## Ni₂Al₂Ge (P3̄m1, No. 164)
HSE06 results
theoretical band gap: 0.0 eV

## CaMgSn₂O₆ (C2/m, No. 12), 2/2 superlattice
HSE06 results
theoretical band gap: 4.0 eV

## MgHg2Cd2Se5 (I-4m2)
r²SCAN+rVV10 results
theoretical band gap: 0.5 eV

## Co₂AgCu₂In (P3m1, No. 156)
PBEsol+DMFT results
theoretical band gap: 0.0 eV

## RhPt₃B (Immm, No. 71)
r²SCAN results
theoretical band gap: 0.0 eV

## KAg₃S₂ (Fd3̄m, No. 227)
r²SCAN results
theoretical band gap: 1.8 eV

## dysprosium(III) oxide (P3m1, No. 156)
HSE06 results
remark: 4f levels left out
theoretical band gap: 4.6 eV
lab value: Dy2O3 (Ia-3): band gap = 4.9 eV

## Ba₂Sr₂BiSbO (I4mm, No. 107)
HSE06 results
theoretical band gap: 1.0 eV

## Ca₂Al₂S₂Se₃ (P3̄m1, No. 164)
r²SCAN+D3(BJ) results
theoretical band gap: 1.8 eV

## MgZn2O3 (I4/mmm)
B1WC results
theoretical band gap: 3.1 eV
lab value: MgZn2O3 (alloy, P63mc): band gap = 3.99 eV (film, optical transmission)

## (112̄0) FePt₂Ni₂ surface (R3m, No. 160), thickness t = 8.0 Å
PBEsol results
theoretical band gap: 0.0 eV

## Na₃Mn₂ThSe₆ (C2/m, No. 12)
HSE06 results
theoretical band gap: 0.0 eV